Simulation summary

YTaN2O (Pmc21), at 10 GPa | r²SCAN+rVV10 | computed minimum direct band gap 2.511 eV; vs experiment: YTaN2O (alloy, Pnma) at ambient pressure: band gap = 2.1 eV (diffuse reflectance)
orthorhombic RhCu3H (Imma, no. 74), (011) slab | r2SCAN (remark: on (011), C next to Rh, H to Cu and Rh) | CH4 dissociated-state energy with the fragments next to each other (r2SCAN meta-GGA) 0.07 eV
trigonal Zn6TeS5 (P31m, no. 157) | PBE0 | computed minimum direct band gap 3.590 eV
GaAl2As2Sb (Cm) | r2SCAN | lowest zone-center optical phonon frequency (negative if imaginary) 75.67 cm^-1 | Tr(κ_L)/3 at 300 K 31.73 W/mK | isotopically pure lattice thermal conductivity κ_pure at 300 K, averaged over x, y and z 32.37 W/mK
Li6PO5I (F-43m), +3% biaxial strain in the (001) plane | G0W0+BSE | binding energy of the lowest zero-momentum exciton 0.740 eV | lowest bright exciton energy 7.392 eV | n at 589 nm including e–h interaction 1.754
m-ZrO2, substitutional Ga on the Zr site adjacent to substitutional Sc on the Zr site | HSE06 | net magnetic moment of the defect with charge -2 0 μB
Zr3Ru2Au (P4/mmm) | r2SCAN | electron occupation of the 4d subshell per zirconium atom 2.9 | E_F-referenced center of mass of the occupied Zr 4d partial DOS -2.68 eV | electron occupation of the 4d subshell per ruthenium atom 7.4 | E_F-referenced center of mass of the occupied Ru 4d partial DOS -2.77 eV | electron occupation of the 5d subshell per gold atom 9.5 | E_F-referenced center of mass of the occupied Au 5d partial DOS -5.28 eV
orthorhombic Ti3Rh2NiGaAl2 (Amm2, no. 38) | SOGGA11 | density of states within about 0.4 eV of the Fermi energy 0.543 states/eV per atom